{"compound": "CoCu₃", "space_group": "Cmmm, no. 65", "method": "PW91", "computed VBM–CBM gap [eV]": 0.0}
{"compound": "spinel Y2CdSe4", "space_group": "Fd-3m", "method": "HSE06 hybrid DFT", "computed VBM–CBM gap [eV]": 1.5}
{"compound": "rock-salt CsH", "space_group": "Fm3̄m, no. 225", "method": "HSE06@PBE", "computed VBM–CBM gap [eV]": 3.2, "experiment": "band gap = 4.4 eV (at zero pressure)"}
{"compound": "WBe2C2", "space_group": "P63/mmc", "method": "r2SCAN+rVV10", "computed VBM–CBM gap [eV]": 0.1}
{"compound": "Ac₂MgSb₄", "space_group": "Pccm, no. 49", "method": "r2SCAN+rVV10", "computed VBM–CBM gap [eV]": 0.0}
{"compound": "delafossite CuGaO₂", "method": "r2SCAN meta-GGA", "computed VBM–CBM gap [eV]": 1.3, "experiment": "band gap = 2.55 eV (powder, optical absorption)"}
{"compound": "delafossite CuScO₂", "space_group": "R3̄m, no. 166", "method": "r2SCAN meta-GGA", "computed VBM–CBM gap [eV]": 2.5, "experiment": "optical gap = 3.88 eV (3-layer polytype, powder, UV-vis absorption spectra)"}
{"compound": "antifluorite Na₂S", "space_group": "Fm3̄m, no. 225", "system": "(111) surface, thickness t = 3.8 Å", "method": "HSE03", "computed VBM–CBM gap [eV]": 2.9}
{"compound": "Ge₄P₃H₇", "space_group": "R3, no. 146", "method": "HSE06 hybrid DFT", "computed VBM–CBM gap [eV]": 3.9}
{"compound": "KPaO3", "space_group": "Pnma", "method": "HSE06 hybrid DFT", "computed VBM–CBM gap [eV]": 5.0}
{"compound": "TlCl", "space_group": "Pm3̄m, no. 221", "method": "an optimally tuned hybrid with spin-orbit coupling", "computed VBM–CBM gap [eV]": 2.9, "experiment": "band gap = 3.2 eV (single crystal, luminescence excitation spectra)"}
{"compound": "BN", "space_group": "P-6m2", "method": "GW (G0W0@PBE)", "computed VBM–CBM gap [eV]": 6.0, "experiment": "optical gap = 6.04 eV (deep-UV cryogenic micro-photoluminescence of the exciton)"}
{"compound": "high carnegieite (NaAlSiO₄)", "method": "r2SCAN+rVV10", "computed VBM–CBM gap [eV]": 5.1}
{"compound": "NaCl-type BaTe", "method": "GGA-PBEsol", "computed VBM–CBM gap [eV]": 1.5}
{"compound": "Ag₃Mg₂TaO₆", "space_group": "P6₃22, no. 182", "method": "DD-r2SCANH with spin-orbit coupling", "computed VBM–CBM gap [eV]": 3.4}
{"compound": "MgInS2Br", "space_group": "R-3m", "method": "HSE06 hybrid DFT", "computed VBM–CBM gap [eV]": 2.6}
{"compound": "Au₂SiS₄", "space_group": "P2/m, no. 10", "method": "HSE06 hybrid DFT", "computed VBM–CBM gap [eV]": 1.4}
{"compound": "Tl3Bi3Te2Se4", "space_group": "P-3m1", "method": "HSE06 hybrid DFT", "computed VBM–CBM gap [eV]": 0.5}
{"compound": "TbAgTe₂", "space_group": "P4̄2₁m, no. 113", "method": "HSE06 hybrid DFT", "remark": "4f levels left out", "computed VBM–CBM gap [eV]": 1.5}
{"compound": "Zr₂Cu₃Al₁₀", "space_group": "P4/mmm, no. 123", "method": "r2SCAN meta-GGA", "computed VBM–CBM gap [eV]": 0.0}
{"compound": "KI₃O₈", "space_group": "P4̄2₁m, no. 113", "method": "DD-r2SCANH with spin-orbit coupling", "computed VBM–CBM gap [eV]": 5.5}
{"compound": "Ba₆N₃HBr₂", "space_group": "P3̄m1, no. 164", "method": "HSE06 hybrid DFT", "computed VBM–CBM gap [eV]": 1.9}
{"compound": "GaAs", "system": "+3% uniaxial deformation along [001]", "method": "GGA-PBE", "computed VBM–CBM gap [eV]": 0.0, "experiment": "unstrained GaAs (F-43m): band gap = 1.43 eV (bulk)"}
{"compound": "ordered Sc₀.₅Al₀.₅N", "space_group": "P3m1, no. 156", "method": "HSEsol", "computed VBM–CBM gap [eV]": 4.3}